Computed values

When TaCr5 (Cmmm) is calculated with SevenNet-l3i5 (machine-learned potential), the volume is 13 Å³ per atom. We ran r²SCAN on Ni2LaSb2 (#129) and found that its volume is 20 Å³ per atom. Measurements on TaF5 (C2/m) find a volume of 14.23 Å³/atom (diffraction). We ran r2SCAN+rVV10 on tantalum pentafluoride (TaF5) (#12) and found that its volume is 13 Å³ per atom. We ran r2SCAN+rVV10 on ZrEr2Rb2S6 (#12) and found that its volume is 27 Å³ per atom.